| crystal | symmetry | case | theory | remark | result | experimental value |
|---|---|---|---|---|---|---|
| Hf$_5$Rh$_3$ | P4/mmm, no. 123 | - | DFT (r2SCAN) | - | interband ε2 (3 eV) 13; interband ε2 (5 eV) 10 | - |
| La$_2$ZrRh$_4$Ge$_3$ | P$\bar{4}$m2, no. 115 | - | DFT (r2SCAN) | - | absorption of a small sphere in water (400 to 700 nm) 13 μm²/μm³; absorption of a small sphere in water (700 to 1350 nm) 6.4 μm²/μm³ | - |
| Rb2BaCd2Se4 | C2/m | - | DFT (r2SCAN) | - | volume 34.1 Å³/atom | - |
| ZrRhSb | F-43m | - | DFT (r2SCAN) | - | density 8.396 g/cm³; mean distance to the nearest neighbour 2.727 Å; lattice constant a 6.299 Å; mean distance from the Zr site to its 4 nearest neighbours 2.727 Å | a = 6.261 Å |
| Sr$_2$PdZn$_3$ | Pmm2, no. 25 | - | DFT (r2SCAN) | metallic, and in good metals electrons carry most of the heat | bulk over shear modulus 2.54; longitudinal sound speed 3.55 km/s; transverse sound speed 1.81 km/s; mean sound speed 2.02 km/s; Debye temperature 207 K; minimum lattice thermal conductivity 0.47 W/(m K) | - |
| SnCd3SeTe3 | Amm2 | - | hybrid DFT (HSE06) | - | calculated band gap 0.54 eV | - |
| Sr$_2$ZnO$_3$ | Pnma, no. 62 | +1% biaxial strain in the (100) plane | DFT (r2SCAN) | - | lowest optical phonon at the zone centre (negative if imaginary) 59.00 cm⁻¹; mean electronic relative permittivity 3.771; long-wavelength refractive index (mean over directions) 1.942 | - |
| MnFeGe | P$\bar{6}$2m, no. 189 | - | DFT (r2SCAN) | - | states at the Fermi level per eV per atom of its element (Mn 3d) 0.26; states at the Fermi level per eV per atom of its element (Fe 3d) 1.31; states at the Fermi level per eV per atom of its element (Ge 4s) 0.019; states at the Fermi level per eV per atom of its element (Ge 4p) 0.15 | - |
| Sr$_3$NI$_3$ | C2/m, no. 12 | - | r²SCAN+rVV10 | - | calculated least direct gap 2.14 eV; calculated band gap with spin-orbit coupling 2.14 eV | - |
| ordered Ti$_2$CGe$_{0.5}$Sn$_{0.5}$ | P$\bar{6}$m2, no. 187 | - | BEEF-vdW | - | volume 14.3 Å³/atom | - |
| V$_{12}$Ga$_3$Si | Pmmm, no. 47 | - | DFT (r2SCAN) | - | states at the Fermi level per eV per atom of its element (V 3d) 1.35; states at the Fermi level per eV per atom of its element (Ga 4s) 0.023; states at the Fermi level per eV per atom of its element (Ga 4p) 0.34; states at the Fermi level per eV per atom of its element (Si 3p) 0.20 | - |
| Mg$_3$PdO$_2$(BO$_3$)$_2$ | C2/m, no. 12 | at 300 K | DFT (r2SCAN) | - | frequency below which heat is carried (50%) 121 cm-1; frequency below which heat is carried (90%) 256 cm-1 | - |